[PET-OMAD-S (machine-learned potential)] pyrite-type FeTe₂ (remark: without LO-TO splitting): ω_max(Γ) = 251 cm-1
[SCAN] cubic BAs (F-43m), +3% biaxial strain in the (001) plane: V/N = 14 Å^3/atom [experiment: unstrained BAs (F-43m): volume 13.63 Å³/atom (diffraction)]
[PBE+rVV10L] B2 FeCo: DOS near EF (about ±0.2 eV) = 0.710 states/eV per atom, Fermi velocity averaged over the Fermi surface = 3.886 10⁵ m/s, spin polarization near the Fermi level = -56.64 %, largest local magnetic moment (spin contribution) = 2.789 μB [experiment: ordered moment 3.05 μB (ordered CsCl type, for Fe, approximate)]
[GW (G0W0@PBE)] ZnSe, +1% biaxial strain in the (001) plane: calculated minimum direct band gap = 2.290 eV [experiment: ZnSe (F-43m): band gap 2.7 eV (p-type)]
[DFT-r2SCAN] Ti₁₁Na₄O₂₄ (#12) (remark: without LO-TO splitting): ω_max(Γ) = 1005 cm-1
[DFT-PBEsol] Ba2AsCl (R-3m) (remark: doubtful): direction-averaged optical dielectric constant = 6.372, orientation-averaged phonon thermal conductivity at 300 K = 1.508 W m⁻¹ K⁻¹, κL (⊥ c, 300 K) = 1.857 W m⁻¹ K⁻¹, lattice thermal conductivity in the c direction at 300 K = 0.810 W m⁻¹ K⁻¹, average κL at 300 K (isotopically pure) = 1.512 W m⁻¹ K⁻¹, polarization-averaged long-wavelength refractive index = 2.524
[DFT-PBEsol] VZrGe (#139): magnetization M = 0.0 μ_B/atom
[HSEsol] AlGaInP₃ (#156): calculated maximum bandgap in the neighbourhood of the Fermi energy = 1.936 eV, calculated highest occupied to lowest unoccupied eigenvalue gap = 1.936 eV